DFT results

crystal & symmetry & case & functional & remark & result & experiment \\
\hline
cubic BaPt$_{4}$Cd & F$\bar{4}$3m & - & hybrid DFT (HSE06) & - & volume 19.5 Å³/atom & - \\
1L WSe$_{2}$/V(100) & - & - & r2SCAN+rVV10 & the sheet didn't stay whole & unrelaxed work of separation 1.955 J/m²; spacing 2.334 Å; work function of the contact 3.888 eV; change of vacuum level on adding the sheet 0.324 eV & - \\
sodalite-type Ca$_{4}$Al$_{6}$O$_{13}$(100)/orthorhombic Ba$_{2}$PdF$_{6}$(100) stack & - & - & r2SCAN+rVV10 with HSE06 band edges & - & valence offset (film less substrate) 0.17 eV; conduction offset (film less substrate) 1.74 eV & - \\
tetragonal HfThI$_{8}$ & I$\bar{4}$m2 & - & DFT (PBEsol) & - & static dielectric constant 13.7 & - \\
trigonal YAg$_{3}$Se$_{3}$ & P$\bar{3}$1m & - & r2SCAN shifted to the HSE06 gap & - & calculated onset above band gap 0.09 eV; onset of direct absorption at 10 per μm 2.65 eV; direct absorption at 589 nm 6.4 per μm; efficiency of an ideal solar cell 0.5 μm thick by direct absorption 28.0 % & - \\
hexagonal HfTaCAs & P$\bar{6}$m2 & - & DFT (r2SCAN) & - & interband ε2 (3 eV) 14; interband ε2 (5 eV) 9.8 & - \\
tetragonal AgAlSiSe$_{4}$ & I$\bar{4}$ & - & DFT (PBEsol) & - & hole mass (harmonic mean over directions) 0.973 m_e; shear modulus (Hill average) 20.82 GPa; Young's modulus (Hill average) 52.89 GPa; elastic constant C11 55.83 GPa; elastic constant C12 24.18 GPa; elastic constant C13 32.53 GPa & - \\
La2ZrTiIr2 & Ibam & - & DFT (r2SCAN) & - & quadrupole coupling size (Zr) 28.3 MHz; highest NQR line (Zr) 8.00 MHz; field gradient Vzz (Ti) 2.59 ×10²¹ V/m²; field gradient's asymmetry (Ti) 0.56; quadrupole coupling size (Ti) 15.5 MHz; highest NQR line (Ti) 3.21 MHz & - \\
monoclinic C$_{8}$H$_{16}$N$_{2}$O$_{6}$S & C2/c & - & r2SCAN+rVV10 & - & electrons per atom (filled shells, N 2p) 4.0; band centre from the valence band top (filled shells, N 2p) -7.08 eV; electrons per atom (filled shells, S 3p) 3.7; band centre from the valence band top (filled shells, S 3p) -2.87 eV & - \\
orthorhombic BaTe$_{2}$ (barium ditelluride) & Pnma & CB electrons & HSE06+SOC & - & highest power factor over relaxation time (300 K) 11 ×10¹⁰ W/(m K² s); highest power factor over relaxation time (600 K) 20 ×10¹⁰ W/(m K² s); highest power factor over relaxation time (900 K) 27 ×10¹⁰ W/(m K² s) & - \\
Na3SmMn3O3(AsO4)3 & P63/m & - & r2SCAN+U & - & electron density of states mass 3.8 m_e; effective density of conduction states at 300 K 1.8e+20 per cm³; distance to the next conduction band of its spin 0.00 eV; distance to the conduction bottom of the other spin 1.47 eV; hole mass 5.6 m_e; hole density of states mass 4.8 m_e & - \\
olivine-type CaYGaO$_{4}$ & Pnma & - & DFT (r2SCAN) & - & field gradient Vzz (Ga) -5.89 ×10²¹ V/m²; field gradient's asymmetry (Ga) 0.17; quadrupole coupling size (Ga) 24.4 MHz; highest NQR line (Ga) 12.2 MHz & - \\
B2 ScAg & Pm-3m & - & PBE0 & - & volume 20.2 Å³/atom & volume = 19.86 Å³/atom (diffraction) \\
rhombohedral LiBiP$_{2}$Se$_{6}$ & R$\bar{3}$ & - & r2SCAN+rVV10 & - & mean Bader basin volume (Li) 3.8 Å³; mean Bader basin volume (Bi) 24.1 Å³; mean Bader basin volume (P) 15.0 Å³; mean Bader basin volume (Se) 32.6 Å³ & - \\
cubic MgZrIrAl & F$\bar{4}$3m & - & SG4 & - & volume 16.3 Å³/atom & - \\
orthorhombic Mn$_{2}$Co$_{3}$Ga & Cmmm & - & DFT (r2SCAN) & - & largest atomic moment 3.30 μB; magnetisation 0.00 T; size of the spin polarisation at Fermi level 0.00 %; lead of parallel spins over the best other order -9 meV per magnetic atom & - \\
monoclinic C$_{7}$H$_{3}$NO$_{4}$Pb & P2$_{1}$/c & - & r2SCAN+rVV10 & - & calculated layer band gap 3.17 eV; calculated layer least direct gap 3.23 eV; calculated layer band gap with spin-orbit coupling 3.14 eV & - \\
CaNi4Ir & Cmmm & - & DFT (r2SCAN) & - & field gradient Vzz (Ca) -1.92 ×10²¹ V/m²; field gradient's asymmetry (Ca) 0.96; quadrupole coupling size (Ca) 1.89 MHz; highest NQR line (Ca) 0.366 MHz & - \\
KSrCuBr4 & P21/m & - & r2SCAN+rVV10 & - & electron effective mass 0.35 m_e & - \\
trigonal Cs$_{3}$F$_{2}$Cl & P$\bar{3}$m1 & - & SevenNet-0+D3(BJ) (machine-learned potential) & without LO-TO splitting & highest zone-center phonon 199 cm-1 & - \\
trigonal CaAl$_{2}$Si$_{2}$O$_{8}$ (CAS2) & P$\bar{3}$ & - & DFT (r2SCAN) & - & lowest optical phonon at the zone centre (negative if imaginary) 119.8 cm⁻¹ & - \\
Sc2TiZnC & P4/mmm & - & DFT (r2SCAN) & - & formation energy -0.51 eV/atom & - \\
PtSnO4 & P2/m & - & DFT (r2SCAN) & - & bulk modulus 80 GPa & - \\
monoclinic GaTaOBr$_{4}$ & C2 & - & hybrid DFT (HSE06) & - & calculated band gap 1.92 eV & - \\